Simulation summary

Crystal & Space group & System & Functional & Remark & Result & experimental value \\
\hline
2H-WSe2 & P63/mmc & Zn on W's site & r2SCAN+rVV10 with HSE06 band edges & further charges may be stable & no-phonon line energy for hole trapping by the defect in charge state -2 1.10 eV; E_rel (h⁺ capture at q = -2) 0.04 eV; luminescence peak if a centre of charge -2 captures a hole radiatively 1.06 eV; spectral width of the emission at T = 300 K (h⁺ capture, initial q = -2) 0.11 eV & - \\
LiNb0.875Ta0.125O3 & R3c, No. 161 & random-alloy phase & DFT-r2SCAN & - & E_form -2.81 eV per atom & - \\
LiZnInP2 & P-4m2, No. 115 & temperature: 300 & DFT-r2SCAN & - & r2SCAN-BTE phonon thermal conductivity at 300 K, maximised over all directions 15.89 W m⁻¹ K⁻¹; isotopically pure average lattice thermal conductivity at 300 K (r2SCAN, BTE) 15.63 W m⁻¹ K⁻¹; fractional four-phonon contribution to the inverse lifetime of heat-carrying phonons at 300 K from Boltzmann transport theory at the r2SCAN level 9.9 %; phonon mean free path at 50% cumulative lattice thermal conductivity at 300 K (BTE, r2SCAN) 266.5 nm; lattice thermal conductivity κa at 300 K from r2SCAN BTE calculations 15.89 W m⁻¹ K⁻¹; b-axis lattice thermal conductivity at 300 K from the Boltzmann transport equation with r2SCAN 15.89 W m⁻¹ K⁻¹ & - \\
Mg3PtZn3Ge2 & P-62m, No. 189 & - & DFT-PBEsol & - & electron-phonon resistivity at 300 K 13.6 micro-ohm cm & - \\
Tl6SI4 & P4/mnc, No. 128 & - & r2SCAN0 & - & length of lattice vector a 9.331 angstrom; lattice constant c 9.861 angstrom & a = 9.176, c = 9.588 Å (293 K, diffraction) \\
Ni6GaAl & P4/mmm, No. 123 & - & DFT-r2SCAN & - & interband imaginary permittivity ε″ at 0.5 eV 32; interband imaginary permittivity ε″ at 0.75 eV 52; interband imaginary permittivity ε″ at 1 eV 62; interband imaginary permittivity ε″ at 1.25 eV 52; interband imaginary permittivity ε″ at 1.5 eV 43; interband imaginary permittivity ε″ at 2 eV 24 & - \\
I4/mmm WSi2(101) on Cm B4C(010) & - & - & r2SCAN+rVV10 with HSE06 band edges & this method failed a lab check: a barrier's change between two metals on one substrate & φBn 2.15 eV; φBp 1.64 eV & - \\
Y2Mo4O15 & P21/c & (011) surface, on: anion & r2SCAN+U & - & E_ads(H) on an anion -0.35 eV & - \\
Y5Mg4Pd(001) surface & P4/mmm, No. 123 & Mg termination above Y, Mg, Y and Pd & DFT-r2SCAN & - & vacuum work function 3.42 eV & - \\
Ba(PF6)F & P-1, No. 2 & - & DFT-r2SCAN & - & elastic stiffness C45 1.7 GPa; elastic stiffness C46 1.9 GPa; elastic stiffness C56 2.2 GPa & - \\
ScHf3Si4 & Pm, No. 6 & - & DFT-r2SCAN & - & CIE L* 75; CIELAB a* 1; b* (CIELAB color) 5; CIELAB chroma C* 5 & - \\
Ba(C2H2O4)(C2O4)·2H2O & C2/c, No. 15 & - & r2SCAN+rVV10 & - & barium electric field gradient (Vzz) -8.36 ×10²¹ V/m²; EFG asymmetry parameter η at the Ba site 0.86; absolute value of the nuclear quadrupole coupling constant of barium 47.7 MHz; Ba NQR frequency ν_NQR (highest line) 26.6 MHz & - \\